Simulation summary

With DFT (r2SCAN), we obtain for Ga₂Hf₅N₃ (R3̄m) an average volume per atom of 14.6 Å^3/atom. Calculations on La₂S₂Te (Immm) with DFT (r2SCAN) yield an average volume per atom of 36.2 Å^3/atom. Calculations on BaCaHgSb2 (Cmc21) with r²SCAN+rVV10 yield an average volume per atom of 32.6 Å^3/atom. With DFT (r2SCAN), we obtain for GaN (Fm3̄c) an average volume per atom of 16.9 Å^3/atom. In the lab, GaN (P63mc) shows a volume of 11.52 Å³/atom (diffraction). Calculations on MoO₂ (I4₁/amd) with r²SCAN+U yield an average volume per atom of 12.9 Å^3/atom. Measurements on MoO2 (P21/c) find a volume of 10.96 Å³/atom (diffraction). With BEEF-vdW, we obtain for Y₂Zn₁₇ (R3̄m) (biaxial ε∥ = +1.2%, (0001) plane) an average volume per atom of 16.7 Å^3/atom. Experimentally, unstrained Y2Zn17 (R-3m) has a volume of 16.07 Å³/atom (diffraction). With r²SCAN+U, we obtain for KV₄O₁₀ (Pma2) an average volume per atom of 14.4 Å^3/atom. Experimentally, KV4O10 (Cmcm) has a volume of 13.26 Å³/atom (diffraction). With DFT-PBEsol, we obtain for UPt₄B (P6/mmm) (biaxial ε∥ = +1%, (112̄0) plane) an average volume per atom of 16.0 Å^3/atom. Calculations on Sr₂HfPtO₆ (C2/m) (P = 10 GPa) with DFT-PBEsol yield an average volume per atom of 12.2 Å^3/atom. Calculations on Sc₁₁Rh₄ (Fm3̄m) with DFT (r2SCAN) yield an average volume per atom of 20.0 Å^3/atom. Calculations on TiMoSSe₃ (P3m1) (biaxial ε∥ = -0.8%, (0001) plane) with DFT (LDA) yield an average volume per atom of 19.1 Å^3/atom. Calculations on Ta6AlC4 (Cmcm) with DFT (r2SCAN) yield an average volume per atom of 12.8 Å^3/atom. Calculations on YZn2Ga (Cmcm) with DFT (r2SCAN) yield an average volume per atom of 18.9 Å^3/atom. Calculations on BeZnPb₂P₂As₂ (P1) with hybrid DFT (HSE06) yield an average volume per atom of 23.5 Å^3/atom. With r²SCAN+U, we obtain for SrIn2NpF8 (Pmmm) an average volume per atom of 17.7 Å^3/atom. With DFT (r2SCAN), we obtain for a random alloy of Zn0.5Mn0.5Se (F-43m) an average volume per atom of 23.9 Å^3/atom. With hybrid DFT (HSE06), we obtain for ordered Si₀.₅Ge₀.₅ (P2₁) (4/4 superlattice) an average volume per atom of 19.3 Å^3/atom. With hybrid DFT (HSE06), we obtain for Pb4V2O4(Se2O5)(SeO3)4 (Fdd2) an average volume per atom of 16.1 Å^3/atom. Experimentally, Pb4V2O4(Se2O5)(SeO3)4 (Fdd2) has a volume of 15.07 Å³/atom (296 K, diffraction). With DFT-PBEsol, we obtain for InAl4P5 (I-4) an average volume per atom of 21.3 Å^3/atom. Calculations on ordered CdS₀.₄Se₀.₄Te₀.₂ (I4̄m2) with Stillinger-Weber (force field) yield an average volume per atom of 27.6 Å^3/atom. With r²SCAN+U, we obtain for MnAm(SeO3)2Cl (P-1) an average volume per atom of 16.2 Å^3/atom. Calculations on Sn6GePb5 (P3m1) with PET-OMat-S (machine-learned potential) yield an average volume per atom of 38.4 Å^3/atom. With r²SCAN+U, we obtain for CsIn₂NpI₆ (R3) an average volume per atom of 51.1 Å^3/atom. With PET-OMat-S+D3(BJ) (machine-learned potential), we obtain for NaLi₂Sb (Fm3̄m) an average volume per atom of 18.3 Å^3/atom.